Calculated properties

IrZr4(210) [I4/m, tetragonal]; r2SCAN; γ_surf 1.74 J/m^2
R-3m Cs2O(0001) on P-3m1 ThCu2P2(0001); r²SCAN+rVV10 with HSE06 band edges; VBO (Cs2O relative to ThCu2P2) 0.14 eV; CBO (Cs2O relative to ThCu2P2) 2.06 eV
Ti4ZnInN2 [P-6m2], -1% uniaxial strain along [1-100]; r2SCAN; frequency of the lowest Γ-point optical mode (negative values denote imaginary frequencies) 78.46 cm^-1
Mo2MnB2 [P4/mbm]; r2SCAN; magnetic moment 0.00 μB/atom
FeCo2O4 [Imma, orthorhombic]; r²SCAN+U; modulus of rigidity (G) 74.5 GPa; elastic modulus (E) 197 GPa; Poisson's ratio ν 0.32; density ρ 5.57 g cm⁻³; incompressibility K 186 GPa; elastic anisotropy (universal index) 0.58
PtK2Se2 [Immm, orthorhombic]; r²SCAN+rVV10; 11 component of the elastic stiffness tensor in Voigt notation 116 GPa; 12 component of the elastic stiffness tensor in Voigt notation 27.5 GPa; 13 component of the elastic stiffness tensor in Voigt notation 15.5 GPa; 22 component of the elastic stiffness tensor in Voigt notation 54.9 GPa; 23 component of the elastic stiffness tensor in Voigt notation 16.7 GPa; 33 component of the elastic stiffness tensor in Voigt notation 56.1 GPa
ordered Hf0.5Ti0.5Mn [P4/mmm, tetragonal]; r2SCAN; volume-normalised absorption cross-section of a small spherical particle in water over 400–700 nm 16 μm²/μm³; volume-normalised absorption cross-section of a small spherical particle in water over 700–1350 nm 9.9 μm²/μm³
Zr2Sb [Pnma, orthorhombic]; r2SCAN; Zr 4d electron count per atom (filled states) 3.2; EF-referenced center of mass of the occupied Zr 4d partial DOS -1.54 eV; Sb 5s electron count per atom (filled states) 1.4; EF-referenced center of mass of the occupied Sb 5s partial DOS -10.12 eV; Sb 5p electron count per atom (filled states) 3.6; EF-referenced center of mass of the occupied Sb 5p partial DOS -3.54 eV
C4H8Li2O8 [P-1, triclinic], vacant O site (Va_O), atomic position 2i: 0.47, 0.02, 0.72; DD-RSH-CAM; (2+/+) defect level above the top of the valence band 1.80 eV; (2+/+) defect level below the bottom of the conduction band 7.84 eV; (+/0) defect level above the top of the valence band 2.70 eV; (+/0) defect level below the bottom of the conduction band 6.94 eV
ordered Ba0.5Ca0.5Se [R3m, rhombohedral]; r²SCAN+rVV10; Vzz(Ba) -10.6 ×10²¹ V/m²; EFG asymmetry parameter η at the Ba site 0.00; abs(CQ) for Ba 60.3 MHz; position of the highest-frequency peak in the barium NQR spectrum 30.2 MHz; Vzz(Ca) 0.34 ×10²¹ V/m²; EFG asymmetry parameter η at the Ca site 0.00
BaAlGe [P-6m2], (0001) surface, ending in half a plane of Ba over AlGe; r2SCAN; work function φ 2.05 eV
InTe(111) grown on hexagonal YSi2(10-11); r²SCAN+rVV10; ideal work of separation 0.883 J/m^2; shortest distance across the interface 2.70 Å; contact potential difference 0.0375 eV
K2CmF7 [C2/c]; HSE06; theoretical smallest direct gap 1.00 eV; theoretical band gap with SOC 1.02 eV
AlY2Si2 [C2/m, monoclinic]; r2SCAN; volume 20.4 Å3/atom [lab value: AlY2Si2 (Immm): volume 20.17 Å³/atom (diffraction)]
Li2B6O9F2 [Cc, monoclinic], electron trapped by its own lattice distortion; r2SCAN (remark: the carrier may be free); self-trapping energy 1.62 eV; depth of the level below the bottom of the conduction band 5.11 eV; structural distortion energy ΔE_dist 3.49 eV
SrRa5O6 [C2/m, monoclinic]; r2SCAN; nearest-neighbour bond length d(Sr–O) 2.67 Å; nearest-neighbour bond length d(Ra–O) 2.77 Å
Co2FeGa [Fm-3m]; r2SCAN; mean linear expansion coefficient α at 1000 K 12.3 10⁻⁶/K; mean linear expansion coefficient α at 1300 K 12.7 10⁻⁶/K
PuSrKO4 [Cm, monoclinic]; r2SCAN; valence-band effective DOS at 300 K 2.5e+20 per cm³; splitting between the top valence band and the next same-spin band 0.26 eV; separation of the valence-band edges of the two spin channels 0.20 eV
ScSiTe3 [P-31m, trigonal]; r²SCAN+rVV10; incompressibility 26 GPa
LaAs2P [Pm, monoclinic]; HSE06+SOC; Seebeck coefficient S of the undoped material in its most conductive direction at 300 K 65 μV K⁻¹; Seebeck coefficient S of the undoped material in its most conductive direction at 600 K 39 μV K⁻¹; Seebeck coefficient S of the undoped material in its most conductive direction at 900 K -4 μV K⁻¹; 300 K undoped thermopower along the axis of second-highest σ -69 μV K⁻¹; 600 K undoped thermopower along the axis of second-highest σ -66 μV K⁻¹; 900 K undoped thermopower along the axis of second-highest σ -58 μV K⁻¹
AlFeBi2O6 [R3, rhombohedral]; r²SCAN+U; ΔHf -1.93 eV/atom
Y2Ag2TeSSe2 [Cm]; PBEsol+SOC; CBM effective mass 0.36 m_0
Al5Ga3N7P [P3m1, trigonal], Sn incorporated on the Al sublattice (Sn_Al) (site 1 of 5), sublattice concentration 1/15; r²SCAN+D3(BJ)-ATM (remark: doubtful: the moment doesn't fit the electron count, so bands are partly filled on this k-mesh); theoretical highest occupied to lowest unoccupied eigenvalue gap 0.000 eV
CuNa2F6 [P21/c, monoclinic]; r2SCAN; ΔHf -2.12 eV/atom
MgAl2O4(110) grown on ThO2(110); r²SCAN+rVV10; ideal work of separation 1.57 J/m^2; shortest distance across the interface 1.79 Å; interfacial dipole 1.18 eV
Nb3CoS6 [P6322, hexagonal]; r2SCAN; Co c-axis RMS displacement at 298 K 0.076 Å; √⟨u_⊥c²⟩ of Co at 298 K 0.084 Å; Nb c-axis RMS displacement at 298 K 0.067 Å; √⟨u_⊥c²⟩ of Nb at 298 K 0.061 Å; S c-axis RMS displacement at 298 K 0.071 Å; √⟨u_⊥c²⟩ of S at 298 K 0.070 Å
SnMnZnO4 [Imma, orthorhombic]; r²SCAN+U; band gap pressure coefficient 5.1 meV/GPa; theoretical derivative of the band gap with respect to ln V -0.77 eV; theoretical direct-gap volume deformation potential aV -0.74 eV; slope of ln(magnetic moment) vs. ln(volume) 0.08; incompressibility K 150 GPa
Mg3Y4 [I4/mmm, tetragonal]; r2SCAN; average QTAIM charge of Mg -0.63 e
Sn4MgTe5 [R-3m, rhombohedral]; r²SCAN+rVV10; CIELAB lightness L* 84; colour parameter a* 5; CIELAB b* -1; CIELAB chroma C* 5
ThSrCs2O4 [P2/m, monoclinic]; r2SCAN; hole effective mass at 2° from [10−1] 0.62 m_0; hole effective mass at 5° from [101] 6.2 m_0; hole mass along the b-axis 8.7 m_0
C4H6CuO6 [P21/c, monoclinic]; r²SCAN+rVV10; effective mass of holes at 10° to the c-axis 5.6 m_0; hole mass along the b-axis 10 m_0; hole effective mass at 10° from the a* axis 20 m_0
Mn2CoKBr8 [P2/m, monoclinic]; r²SCAN+U+rVV10; ΔHf -1.05 eV/atom